413 MAX phase AlTi4N3: calculated and measured properties

Heat capacity at 300 K. Calculations give 150.4 J/(K mol AlTi4N3) with first-order quasi-harmonic phonons in HSE06 (with r2SCAN's k-mesh correction), 152.8 J/(K mol AlTi4N3) with r2SCAN, quasi-harmonic to first order, at constant pressure, with the electrons' part, if any and 152.8 J/(K mol AlTi4N3) with r²SCAN. In the lab it is 150 J/(mol K) (heat capacity, 298 K) and 150 J/(mol K) (heat capacity, ceramic, 298 K).

Volume. Calculations give 11.38 Å³/atom with PBE, 11.19 Å³/atom with MS2, 10.79 Å³/atom with LDA, 11.12 Å³/atom with vdW-DF-cx, 11.74 Å³/atom with BLYP, 11.01 Å³/atom with r2SCAN0, 11.44 Å³/atom with CHGNet 0.3.0 (machine-learned potential), 11.06 Å³/atom with PBEsol, 11.06 Å³/atom with PBE0, 11.25 Å³/atom with r²SCAN, 11.17 Å³/atom with PBEsol, at 300 K with vibrations, on the crystal relaxed again in that, 11.17 Å³/atom with WC, 11.08 Å³/atom with r2SCAN+D3 and 11.07 Å³/atom with HSE06. Measurements give 11.33 Å³/atom (diffraction).

Thermal expansion at 300 K. Calculations give 7.2 10⁻⁶/K with r²SCAN, 7.1 10⁻⁶/K with fully quasi-harmonic phonons in HSE06 (with r2SCAN's k-mesh correction), 7.1 10⁻⁶/K with r2SCAN, quasi-harmonic to first order and 6.9 10⁻⁶/K with first-order quasi-harmonic phonons in HSE06 (with r2SCAN's k-mesh correction). In the lab it is 9.4 10⁻⁶/K (average over a and c axes, neutron diffraction) and 9.7 10⁻⁶/K (polycrystal, 298 to 1370 K, dilatometry).

Lattice constant c. Calculations give 23.06 Å with LDA, 23.75 Å with vdW-DF2, 23.26 Å with PBE0, 23.59 Å with revPBE, 23.25 Å with PBEsol, 23.41 Å with r²SCAN, 23.2 Å with PBE+D3, 23.24 Å with r2SCAN0, 23.47 Å with PBE, 23.64 Å with BLYP, 23.34 Å with r2SCAN+D4, 23.63 Å with RPBE, 23.29 Å with r2SCAN+D3 and 23.28 Å with HSE06. In the lab it is 23.38 Å (hexagonal, 298 K), 23.385 Å (hexagonal) and 23.37 Å.

Debye temperature. Calculations give 855 K with r²SCAN. Experiment gives 506 °C, or 779 K (calorimetric, adiabatic calorimetry).

Transverse speed of sound. Calculations give 5.83 km/s with r²SCAN. In the lab it is 5201 m/s, or 5.201 km/s (413 MAX phase).

Highest zone-center phonon (calculated without LO-TO splitting). Calculations give 619 cm⁻¹ with vdW-DF-cx, 557 cm⁻¹ with vdW-DF2, 614 cm⁻¹ with SCAN, 612 cm⁻¹ with r²SCAN, 595 cm⁻¹ with PBE, 614 cm⁻¹ with OFR2, 621 cm⁻¹ with PBEsol, 642 cm⁻¹ with revPBE+D3, 611 cm⁻¹ with rev-vdW-DF2, 614 cm⁻¹ with revTPSS, 625 cm⁻¹ with PBE+D3, 620 cm⁻¹ with r2SCAN+rVV10, 639 cm⁻¹ with LDA and 614 cm⁻¹ with MS2. Measurements give 596 cm⁻¹ (highest Raman-active mode, E1g, Raman spectroscopy) and 592 cm⁻¹ (300 K, Raman scattering).

Young's modulus. Calculations give 364 GPa with B3LYP, 321 GPa with vdW-DF2, 399 GPa with r2SCAN+D4, 391 GPa with r²SCAN, 403 GPa with LDA, 360 GPa with PBE, 386 GPa with PBEsol, 396 GPa with PBE0, 389 GPa with AM05, 408 GPa with revPBE+D3, 391 GPa with MS2, 405 GPa with HSE06, 388 GPa with LAK and 409 GPa with r2SCAN0. Experiment gives 310 GPa (polycrystal, under 1 vol% TiN).

Density. Calculations give 4.747 g/cm³ with PBE, 4.89 g/cm³ with PBEsol, 4.81 g/cm³ with r²SCAN and 4.83 g/cm³ with r2SCAN+rVV10. In the lab it is 4.76 g/cm³, 4.7 g/cm³ (413 MAX phase) and 4.6 g/cm³ (ceramic).

Poisson's ratio. Calculations give 0.197 with HSE06, 0.19 with r²SCAN, 0.197 with PBEsol, 0.201 with LDA, 0.192 with LAK, 0.208 with PBE0, 0.2 with BLYP, 0.195 with AM05, 0.197 with PBE, 0.195 with PBE+D3, 0.192 with r2SCAN+D4, 0.197 with vdW-DF3-opt2, 0.198 with rVV10 and 0.198 with vdW-DF2. In the lab it is 0.22 (polycrystal, 295 K, ultrasonic pulse-echo).